First-principles data

We ran PBE+D3(BJ) on PtSe2 (P-3m1) (using the PtS2 cell parameters) and found that its bulk modulus B0 is 146 GPa. We ran r²SCAN on Na3TlInGa (Imm2) and found that its magnetic moment per atom is 0.00 μ_B/atom. We ran r²SCAN on LuPt2 (Imma) and found that its hyperbolic bandwidth is 0.00 eV, its C* (CIE L*C*h) is 4, its CIELAB lightness is 78, its a* is -4, its CIELAB b* is 0.00 and its lowest plasma energy Ep over electric-field directions is 3.56 eV. We ran a fit to the RPA's screening (on r2SCAN's bands) on ordered Rb0.5Na0.5I (R-3m) and found that its inverse range of the dielectric screening is 1.13 Å⁻¹. When NaSnSi (P4/nmm) is calculated with GGA-PBEsol, the min. optical phonon freq. at Γ (imag. as negative) is 60.19 cm⁻¹. We ran r2SCANh on Pb2ZnWO6 (C2) and found that its calculated electronic band gap is 3.76 eV. In the lab, Hg3S2I2 (Imma) shows a density of 7.045 g/cm³ (orthorhombic, X-ray density). When Hg3S2I2 (Imma) is calculated with r2SCAN+rVV10, the ρ is 6.98 g cm⁻³, the E_hull (compound itself excluded from the hull) is -14 meV atom⁻¹ and the cohesion energy is 1.91 eV/atom. When a neutral Sb vacancy (next to 2 Al and 2 B) in InBAl2Sb4 (Pmm2) (32-atom cell, from the pure elements) is calculated with revPBE+D3(BJ) (remark: doubtful: it includes the strain energy of another functional's geometry), the formation energy E_f is 3.27 eV. When Fe2(AsO4)Cl (I4_1/a) is calculated with r2SCAN+U, the formation enthalpy is -1.41 eV/atom. When 1T-HfTe2 (P-3m1) is calculated with r²SCAN, the magnetic moment per atom is 0.00 μ_B/atom. We ran GGA-PBE on CrNi3 (Pmmn) (remark: not the ground state) and found that its V/N is 11.0 A^3/atom. We ran GGA-PBE on a (111) slab of LaIn3 (Pm-3m) (t_film = 8.3 Å) and found that its electronic DOS in a window of about ±0.2 eV centered on the Fermi energy is 0.821 states/eV per atom. When PbGeBr2Cl2 (P1) is calculated with r2SCAN+rVV10, the static εr is 16.2. We ran r2SCAN+rVV10 on Be3B2C4N4 (C2) and found that its magnetic moment per atom is 0.00 μ_B/atom. When Ca2MgTe2I2 (R-3m) (temperature: 300, carriers: holes, doping: 19) is calculated with AMSET in r2SCAN with spin-orbit coupling, the AMSET-predicted Seebeck coefficient α at nh = 10¹⁹ cm⁻³ and T = 300 K is 341 μV/K. When CmCl3 (P63/m) is calculated with r²SCAN, the V/N is 25.2 A^3/atom. We ran GGA-PBEsol on NaPb3 (Pm-3m) (remark: without LO-TO splitting) and found that its highest optical phonon frequency at Γ is 145 cm⁻¹. When RhVO4 (I41md) is calculated with r²SCAN, the ρ is 5.96 g cm⁻³, the E_hull (compound itself excluded from the hull) is 18 meV atom⁻¹ and the cohesion energy is 5.41 eV/atom. We ran r2SCAN+rVV10 on SrGa2H2 (P-3m1) and found that its magnetic moment per atom is 0.00 μ_B/atom. When Zr2NbAu (P4_2/mmc) is calculated with DFT-LDA, the magnetic moment per atom is 0.00 μ_B/atom. When TiSi3C4 (P3m1) is calculated with PET-OMAD-S (machine-learned potential), the V/N is 11.0 A^3/atom. Measurements on RbAuSe (Cmcm) find a volume of 31.76 Å³/atom (diffraction). We ran HSE on RbAuSe (Cmcm) and found that its V/N is 34.5 A^3/atom. When CsHSO4·H2O (P1) is calculated with r2SCAN+rVV10, the V/N is 14.1 A^3/atom. When NbIBr3 (C2) is calculated with r2SCAN+rVV10, the V/N is 31.0 A^3/atom.